Computed values

Crystal, Space group, System, experimental value, Method, Result
Ca3Mg6Ge2Si3, P63/m, "carriers: holes, per-atom: 0.1", -, r2SCAN, superconducting temperature with 0.1 holes per atom in r2SCAN 8.7 K; superconducting temperature by anisotropic theory with 0.1 holes per atom in r2SCAN 9.6 K; electron-phonon coupling λ with 0.1 holes per atom in r2SCAN 0.91; logarithmic mean energy of the phonons that couple with 0.1 holes per atom in r2SCAN 12.9 meV
orthorhombic InCa11P9, Iba2, -, -, r2SCAN, r2SCAN gap without the coupling 1.70 eV
monoclinic CrMn3MgO8, Cm, -, -, HSE06, electronic permittivity 4.83; refractive index 2.20; birefringence 0.268; reflectance below the gap 0.140; electronic polarisability 19.0 Å³ per formula unit
tetragonal Ru2ErSi2, I4/mmm, -, "a = 4.026, c = 9.813 Å (diffraction)", PBEsol, lattice constant a 4.137 Å; lattice constant c 9.492 Å; density 8.701 g/cm³; mean distance to the nearest neighbour 2.514 Å; shortest distance between two atoms 2.355 Å
monoclinic IrAgF5, C2/c, -, -, r2SCAN, nearest neighbours (Ir–F) 1.93 Å; nearest neighbours (Ag–F) 2.44 Å
tetragonal Ru4FeTi3, P4/mmm, -, -, r2SCAN, colour CIELAB (L*) 81; colour CIELAB (a*) 0.00; colour CIELAB (b*) -1; colour CIELAB (C*) 1
IrPdZn6, Pmm2, -, -, r2SCAN, elastic constant (C44) 29.6 GPa; elastic constant (C55) 55.0 GPa; elastic constant (C66) 34.3 GPa
tetragonal AgAcOS, P4/nmm, -, -, r2SCAN, "electrons per atom (filled shells, O 2p) 4.6; band centre from the valence band top (filled shells, O 2p) -2.37 eV; electrons per atom (filled shells, S 3p) 4.8; band centre from the valence band top (filled shells, S 3p) -2.37 eV"